When GaSc2YN4 (Pmmm) is calculated with TASK, the calculated band gap is 1.4 eV.
We ran the study of doping limits (r2SCAN, against HSE06's band edges) on ZnTe and found that its p-type doping limit above the valence-band top is -0.56 eV, its n-type doping limit below the conduction-band bottom is 0.37 eV and its higher doping limit is 0.37 eV.
We ran r2SCAN+U on MnMgLa2O6 (R-3) and found that its Curie Weiss temperature is -21 K.
We ran r²SCAN on ZnIr4Nb5 (P4/mmm) and found that its interband ε2 (3 eV) is 24 and its interband ε2 (5 eV) is 13.
When BiBa2S3 (Immm) is calculated with r2SCAN+rVV10, the unscreened plasma energy of free electrons is 2.30 eV, the least unscreened plasma energy over polarisations is 0.12 eV, the lowest plasmon is 1.60 eV, the interband onset is 3.07 eV, the width of clear window above plasmon is 1.47 eV and the sunlight absorbed by an opaque piece is 66 %.
When holes in In2(C2O4)(SeO3)2·4H2O (P-1) is calculated with HSE06+SOC, the highest power factor over relaxation time (300 K) is 8.1 ×10¹⁰ W/(m K² s), the highest power factor over relaxation time (600 K) is 14 ×10¹⁰ W/(m K² s) and the highest power factor over relaxation time (900 K) is 16 ×10¹⁰ W/(m K² s).
When the (100) surface of B2 MnNi (Pm-3m) (ending in Ni over Mn) is calculated with r²SCAN, the work function is 4.0 eV.
When Ta3WMn4 (Pmmm) is calculated with r²SCAN, the energy of formation is 0.0 eV per atom.
When Ru2Ta (Pnma) is calculated with r²SCAN, the calculated band gap is 0.0 eV.
We ran r2SCAN+rVV10 on Cr2S2BrCl (Pmm2) and found that its hole mass within layers is 0.75 m_e, its hole density of states mass is 0.84 m_e, its effective density of valence states at 300 K is 1.9e+19 per cm³, its distance to the next valence band of its spin is 0.32 eV and its distance to the valence top of the other spin is 0.39 eV.
When PuYK2O6 (Fm-3m) is calculated with r2SCAN+U, the calculated least direct gap is 2.22 eV and the calculated band gap with spin-orbit coupling is 1.83 eV.
When Cu3Li4KCl12 (Im-3) is calculated with r²SCAN, the net moment is 0.1 μB per atom.
When SbO2F (Cc) (T = 600 K) is calculated with r²SCAN, the cubic forces at classical thermal displacements percent of harmonic is 20, the four phonon percent of heat carrying phonons scattering is 9 and the tunnelling percent of conductivity is 8.
When Pa2Na3KSe6 (C2/m) is calculated with r2SCAN+rVV10, the mean Bader charge (K) is 0.77 e, the mean Bader charge (Na) is 0.86 e, the mean Bader charge (Pa) is 2.10 e and the mean Bader charge (Se) is -1.26 e.
When RuMgLaRaO6 (I-4) is calculated with r²SCAN, the Neel temperature is 33 K, the mean field temperature is 72 K, the Curie Weiss temperature is -166 K, the magnon bandwidth is 21 meV, the fastest magnon speed is 13 km/s and the slowest magnon speed is 1.6 km/s.
We ran r²SCAN on ZnIrRhNb (I-4m2) and found that its permittivity at 633 nm (ε1) is 13 and its permittivity at 633 nm (ε2) is 28.
We ran r2SCAN+rVV10 on AuCs2PS4 (Pbcm) and found that its energy above hull is 0.0 meV/atom, its cohesive energy is 3.59 eV/atom, its density is 4.27 g/cm³ and its formation energy with spin-orbit coupling is -0.934 eV/atom.
We ran HSEsol on Bi2Ge2Se5 (P-3m1) and found that its volume is 25 Å³ per atom.
We ran r²SCAN on β-KSiH3 and found that its shear modulus is 9.6 GPa, its Young's modulus is 23.3 GPa, its Poisson ratio is 0.21, its density is 1.46 g/cm³, its hydrostatic bulk modulus is 13.4 GPa and its universal anisotropy index is 0.27.
When Sn3NiHf5 (0001) (P63/mcm) (terminated by half a plane of Hf2Ni over Hf3Sn3) is calculated with r²SCAN, the work function is 3.5 eV.
We ran r²SCAN on Na3Y3NpS8 (R-3m) and found that its sizes of spin moments (with spin-orbit coupling, Np) is 2.77 μB.
We ran r2SCAN+rVV10 on Ca4Bi3 (I-43d) and found that its interband ε2 (3 eV) is 13 and its interband ε2 (5 eV) is 8.7.
We ran LDA on Ni4RuTa (F-43m) and found that its net moment is 0.2 μB per atom.
When Zr (Ibam) is calculated with r²SCAN, the volume is 23 Å³ per atom. Measurements on Zr (Im-3m) find a volume of 23.72 Å³/atom (diffraction).
When WTiS2Te2 (P-6m2) (+2% uniaxial deformation along [11-20]) is calculated with rVV10, the lowest optical phonon at the zone centre (negative if imaginary) is 29.59 cm⁻¹.
When C3H6LiO7P (P-1) is calculated with r2SCAN+rVV10, the elastic constant (C44) is 11.0 GPa, the elastic constant (C55) is 16.9 GPa, the elastic constant (C66) is 15.1 GPa, the elastic constant (C14) is -1.8 GPa, the elastic constant (C15) is 1.2 GPa and the elastic constant (C16) is 0.8 GPa.
We ran r2SCAN+U on hexagonal FeCuO2 and found that its hole mass (in the ab plane) is 3.8 m_e and its hole mass (along c) is 14 m_e.
We ran HSE06+SOC on SnZnAsP (Cc) and found that its undoped Seebeck coefficient (best conducting, 600 K) is -463 μV/K, its undoped Seebeck coefficient (best conducting, 900 K) is -298 μV/K, its undoped Seebeck coefficient (second, 600 K) is -672 μV/K, its undoped Seebeck coefficient (second, 900 K) is -411 μV/K, its undoped Seebeck coefficient (third, 600 K) is -760 μV/K and its undoped Seebeck coefficient (third, 900 K) is -465 μV/K.
We ran HSE06 with r2SCAN's spin-orbit shift on MoSeTe on PtSeS and found that its calculated lower sheet's gap is 2.11 eV and its calculated upper sheet's gap is 1.59 eV.
When Na5SrNbP4 (Cmc21) (temperature: 900, bands: hse06, carriers: holes, doping: 19) is calculated with AMSET without the carriers' screening of phonons (r2SCAN's bands fitted to HSE06's, with spin-orbit coupling), the Seebeck coefficient with 10¹⁹ holes per cm³ at 900 K by AMSET is 613 μV/K, the peak power factor with holes at 900 K by AMSET is 1.9 μW/(cm K²), the peak power factor with holes at 900 K by AMSET along the best axis is 3.6 μW/(cm K²), the ratio of the best axis's peak power factor with holes at 900 K by AMSET to the worst axis's at that doping is 6.5 and the peak figure of merit with holes at 900 K for an assumed lattice is 0.16.
When AlIr2Ca2 (Immm) is calculated with r²SCAN, the mean Bader charge (Ca) is 1.35 e, the mean Bader charge (Ir) is -2.17 e and the mean Bader charge (Al) is 1.64 e.
When Ti15TaO32 (P-4m2) is calculated with r2SCAN+U, the plasma frequency is 1.45 eV, the rms Fermi velocity is 3.04 ×10⁵ m/s, the resistivity times mean free path is 74.3 ×10⁻¹⁶ Ω m², the lowest plasma frequency is 0.46 eV, the highest plasma frequency is 1.75 eV and the resistivity times mean free path along best axis is 52.3 ×10⁻¹⁶ Ω m².